Calculated properties

rhombohedral AgCo7Ta4 (R-3m, #166) / PBEsol / V/N: 12.8 A^3/atom
tetragonal In4AuRh(101) surface (P4/mmm, #123), 3.7 Å film / PBEsol / E_surf: 0.78 J/m2
Li2BrClF8 (P-4) / PBEsol / heat of formation: -1.56 eV/atom
C8H16BaN4O9S2 (P-1) / r²SCAN+rVV10 / n(N 2p) per atom summed over filled states: 3.7 / centre of gravity of the occupied N 2p states with respect to the top of the valence band: -6.77 eV / n(H 1s) per atom summed over filled states: 0.4 / centre of gravity of the occupied H 1s states with respect to the top of the valence band: -7.74 eV / n(S 3p) per atom summed over filled states: 4.4 / centre of gravity of the occupied S 3p states with respect to the top of the valence band: -1.57 eV
hexagonal VSnSe2 (P6_3/mmc, #194) / HSE06 / calculated band gap Eg: 0.00 eV
LiAg2VO4 (I-4) / r2SCAN / n(Ag 4d) per atom summed over filled states: 9.9 / centre of gravity of the occupied Ag 4d states with respect to the top of the valence band: -1.86 eV / n(V 3d) per atom summed over filled states: 3.0 / centre of gravity of the occupied V 3d states with respect to the top of the valence band: -3.94 eV / n(O 2p) per atom summed over filled states: 4.9 / centre of gravity of the occupied O 2p states with respect to the top of the valence band: -3.19 eV
tetragonal Au2YCa (P4/mmm, #123) / r2SCAN / bare conduction-electron plasma energy Ep: 5.71 eV / smallest principal Drude plasma energy ħω_p: 5.64 eV / lowest plasmon energy: 10.95 eV / −Re(ε)/Im(ε) at a wavelength of 633 nm: 1.2 / solar absorptivity of the opaque material: 34 % / visible light transmittance of a 10 nm film: 60 %
perovskite samarium orthochromite / r²SCAN+D3 / V/N: 11.2 A^3/atom [experiment: SmCrO3 (Pm-3m): volume = 11.50 Å³/atom (diffraction)]
cubic Pd12La4Si (Im-3m, #229) / r2SCAN / bare conduction-electron plasma energy Ep: 3.36 eV / lowest plasmon energy: 10.62 eV / solar absorptivity of the opaque material: 51 % / visible light transmittance of a 10 nm film: 25 % / average interband ε₂ between 800 and 2500 nm: 23
triclinic ordered AuAlSe1.5S0.5 (P1, #1) / PBEsol / B0: 69 GPa
orthorhombic RbSbSO4F2 (Pna2_1, #33) / r2SCAN / formation energy relative to the convex hull: 0.0 meV atom⁻¹ / cohesive energy: 4.16 eV/atom / ρ: 3.90 g/cm^3 / formation energy E_f calculated with spin–orbit coupling (SOC): -2.007 eV/atom
NaGaGeO4 (I-4) / r2SCAN / rigidity modulus: 25 GPa / E-modulus: 65 GPa
Na2Mn(SO4)2 (C2/c) / r²SCAN+U / separation of the two highest valence bands in the VBM spin channel: 0.00 eV
monoclinic TiPt2O6 (C2/m, #12) / r2SCAN / heat of formation: -1.49 eV/atom
orthorhombic CdCa2Te2S (Immm, #71) / BEEF-vdW / directional harmonic mean hole mass ⟨1/mh*⟩⁻¹: 0.509 mₑ / polycrystalline shear modulus in the Voigt-Reuss-Hill approximation: 22.30 GPa / Hill-averaged Young's modulus: 56.43 GPa / νH: 0.265 / longitudinal wave speed cL in a polycrystal: 3.937 km/s
monoclinic C3H7BaN3O3S3 (P2_1/c, #14) / r²SCAN with spin–orbit coupling / spin-orbit-induced spin splitting in the valence band: 0.00 meV / valence-band spin-splitting constant: 0.00 eV Å / spin splitting of the conduction band: 0.00 meV / conduction band spin splitting parameter αc: 0.00 eV Å